DFT results

According to DFT (r2SCAN), Hg₄B₄O₈·H₂O [C2, No. 5] has a highest vibration at Γ, without the longitudinal shift of 3441 cm⁻¹, a scattering efficiency of the strongest Raman line between 120 and 400 cm⁻¹ of 129.9 10⁻⁹ per cm and steradian, a scattering efficiency of all the Raman lines between 120 and 400 cm⁻¹, longitudinal ones aside of 398.0 10⁻⁹ per cm and steradian and a share of the strongest Raman line between 120 and 400 cm⁻¹ in the spectrum's area of 8 %.
According to PW91, Al3NSb2 [I-4m2] has a formation energy of -0.18 eV/atom.
According to hybrid DFT (HSE06), Cs₂AgSbF₆ [R3m, No. 160] has a theoretical band gap of 3.76 eV.
At the DFT-PBE level, strontium hydride [Fm-3m, No. 225] shows a volume of 16.8 Å³/atom. In experiments on SrH2 (Pnma), the volume is 14.93 Å³/atom (293 K, diffraction).
At the r2SCAN+D4 level, ZrCl3 [C2/m] shows a density of 3.14 g/cm³ and an energy above competing phases of 4 meV/atom. In the lab, ZrCl3 (hexagonal) shows a density of 3 g/cm³.
According to DFT-PBEsol, TiCuAl [P3m1] (on the lattice of NiCuAl) has a density of states within about 0.2 eV of the Fermi level of 0.521 states/eV per atom and a mean Fermi velocity of 2.461 10⁵ m/s.
At the MACE-MPA-0+D3(BJ) (machine-learned potential) level, vacancy-ordered double perovskite rubidium hexabromopalladate shows a volume of 31.0 Å³/atom. Measurements on it find a volume of 27.94 Å³/atom (diffraction).
At the r2SCAN+rVV10 level, PbThI₆ [P-31c, No. 163] shows a density of 5.62 g/cm³, an energy above competing phases of 39 meV/atom and a cohesive energy of 3.38 eV/atom.
At the self-consistent phonons (a learned potential corrected by r2SCAN+rVV10, on DFT's structure as the potential relaxed it when warm) level, CaAl2Si2-type BaCd₂As₂ [P-3m1, No. 164] (temperature: 600) shows a temperature from which it is stable by SCPH in a potential corrected to r2SCAN of 0.0 K.
At the r2SCAN with independent particles and HSE06's gap level, Li₂CuNbS₄ [P3₁, No. 144] shows an electronic permittivity by independent particles of 4.50, a Abbe number of 12.1, a spread of the onset of absorption between polarisations of 0.01 eV, a limiting solar efficiency of a film 500 nm thick of 2.7 % and an absorption coefficient at 589 nm of 0.00 per μm.
According to DFT-PBEsol, KS₃Br [R3m, No. 160] has a lowest optical phonon at the zone centre (negative if imaginary) of -78.56 cm⁻¹.
At the DFT-PBEsol level, PdCuSnSb [P3m1, No. 156] shows a bulk modulus of 106 GPa.